DFT results

formula & symmetry & case & functional & remark & result & experiment \\
\hline
ordered In$_{0.8}$Al$_{0.2}$Sb$_{0.6}$As$_{0.4}$ & Imm2 & - & SevenNet-0 (machine-learned potential) & - & min. optical phonon freq. at Γ (imag. as negative) 37.03 cm⁻¹ & - \\
Tl$_{3}$ThSb$_{3}$Se$_{8}$ & R$\bar{3}$m & - & r²SCAN+rVV10 & - & energy above the convex hull 33 meV per atom; atomization energy per atom 3.58 eV per atom; volumetric mass density 6.76 g/cm^3; ΔE$_{f}$ with SOC -0.654 eV per atom & - \\
CuPdBr$_{4}$ & C2/m & - & r²SCAN+U+rVV10 & - & V$_{zz}$ at the Cu nucleus -8.38 ×10²¹ V/m²; EFG asymmetry parameter η at the Cu site 0.05; Cu NQCC (absolute value) 44.6 MHz; highest nuclear quadrupole resonance frequency of copper 22.3 MHz & - \\
Hf$_{2}$AlSi & Amm2 & - & DFT-r2SCAN & - & magnetic moment per atom 0.00 Bohr magnetons per atom & - \\
CoSbS3 & Pnma & Te on Sb's site & r²SCAN with HSE06 band edges & further charges may be stable & ZPL (h⁺ capture at q = -1) 0.68 eV; relaxation energy E$_{rel}$ (hole capture, initial charge -1) 0.27 eV; average phonon energy for hole capture in charge state -1 18 meV; lower bound on the Huang–Rhys factor S for hole capture in charge state -1 14.9; crossing-point barrier for nonradiative multiphonon hole capture by the center in charge state -1 0.15 eV; PL peak position for radiative hole capture by the -1 charge state 0.41 eV & - \\
ZrSeS & P2$_{1}$/m & - & DFT-HSE06 & - & theoretical VBM–CBM gap 1.29 eV & ZrSeS (alloy, P-3m1): band gap 1.32 eV (optical absorption) \\
Sb$_{5}$Se & Imm2 & - & r²SCAN+rVV10 & - & per-atom electron population of the occupied Sb(5s) states 1.8; antimony 5s band centre (filled states only, Fermi level at zero) -9.44 eV; per-atom electron population of the occupied Sb(5p) states 3.1; antimony 5p band centre (filled states only, Fermi level at zero) -3.56 eV; per-atom electron population of the occupied Se(4p) states 4.4; selenium 4p band centre (filled states only, Fermi level at zero) -3.70 eV & - \\
cotunnite-type barium hydride & - & at 300 K & DFT-r2SCAN & - & κ$_{L}$ 5.5 W/mK; lattice thermal conductivity κ$_{l}$ in the absence of isotopic disorder 5.5 W/mK; lattice thermal conductivity of a polycrystal with 100 nm grains 3.9 W/mK; phonon thermal diffusivity 4.0 mm²/s; constant-volume volumetric heat capacity ρc_v 1.37 MJ/(m³ K); heat-capacity-weighted anharmonic phonon linewidth as a percentage of frequency 4.7 & - \\
EuCuSF & P4/nmm & - & DFT-r2SCAN & - & rms displacement of Eu along c at 298 K 0.090 Å; rms displacement of Eu perpendicular to c at 298 K 0.086 Å; rms displacement of Cu along c at 298 K 0.125 Å; rms displacement of Cu perpendicular to c at 298 K 0.142 Å; rms displacement of S along c at 298 K 0.097 Å; rms displacement of S perpendicular to c at 298 K 0.093 Å & - \\
Mn$_{3}$Co$_{20}$B$_{6}$ & Fm$\bar{3}$m & at 600 K & DFT-r2SCAN & - & Λ$_{median}$ of heat-carrying phonons 18 nm; median group velocity of heat-carrying phonons 3.3 km s⁻¹; τ$_{median}$ of heat-conducting phonons 4.5 ps & - \\
V6GaAs & F4132 & - & r²SCAN+rVV10 & - & magnetic moment per atom 0.00 Bohr magnetons per atom & - \\
Ni$_{4}$CuAl$_{3}$ & P4/mmm & - & DFT-r2SCAN & - & plasma frequency ω$_{p}$ 5.68 eV; v$_{F}$,rms 5.57 ×10⁵ m/s; λ × ρ$_{0}$ 8.88 ×10⁻¹⁶ Ω m²; lowest Drude plasma frequency 5.36 eV; maximum Drude plasma frequency 5.83 eV; ρ × λ (best axis) 8.33 ×10⁻¹⁶ Ω m² & - \\
Y$_{2}$Rh$_{3}$ZnSi$_{4}$ & P$\bar{4}$m2 & - & DFT-r2SCAN & - & ε$_{2}$ at 3 eV excluding the intraband (Drude) term 9.5; ε$_{2}$ at 5 eV excluding the intraband (Drude) term 7.5 & - \\
Ca$_{3}$InAs$_{3}$ & Pnma & - & DFT-HSE06 & - & theoretical direct band gap 1.36 eV; theoretical E$_{g}$^SOC 1.27 eV & - \\
YPd2Au4 & I4/mmm & - & DFT-r2SCAN & - & average volume per atom 18.4 Å³/atom & - \\
Li$_{4}$(O$_{2}$)$_{3}$ & Cc & - & DFT-r2SCAN & - & O 2p contribution to N(E$_{F}$) in states per eV per O atom 0.48 & - \\
Ca$_{2}$Pd$_{2}$Ag & Immm & - & DFT-r2SCAN & - & (1/ρ)(dρ/dT) at 300 K 0.35 % per K; electrical resistivity at 77 K 1.4 μΩ-cm; lowest 8 nm nanowire resistivity among the three axes at 300 K 22 μΩ-cm; current-weighted carrier mean free path ℓ (300 K) 25 nm; Drude scattering time τ at 300 K 30 fs; Wiedemann–Franz electronic thermal conductivity at 300 K 100 W/mK & - \\
LaAg$_{2}$Sn$_{2}$ & P4/nmm & - & PET-OMAD-S (machine-learned potential) & - & K$_{0}$ 74 GPa & - \\
V$_{2}$Rh$_{3}$Pt & Cmmm & +4.5% shear strain between [010] and [001] & DFT-PBEsol & - & theoretical VBM–CBM gap 0.00 eV & - \\
Fe2VCSn & P4/mmm & - & DFT-r2SCAN & not the ground state & average volume per atom 12.5 Å³/atom & - \\
Nb$_{2}$MoCo & P4/mmm & +1.2% uniaxial strain along [001] & SevenNet-l3i5 (machine-learned potential) & - & min. optical phonon freq. at Γ (imag. as negative) 21.48 cm⁻¹ & - \\
X2 phase yttrium monosilicate & - & - & RPBE & - & ΔH$_{f}$ -3.20 eV per atom & formation enthalpy -2868 kJ/mol, or -3.716 eV/atom (high-temperature drop solution calorimetry) \\
InGaP2 & P3m1 & +1.5% biaxial strain in the (0001) plane, other dimensions held & GLLB-SC & - & hole conductivity effective mass (directional harmonic mean) 0.230 mₑ & - \\
ErNi5Si3 & #62 & - & DFT-r2SCAN & - & average volume per atom 12.7 Å³/atom & - \\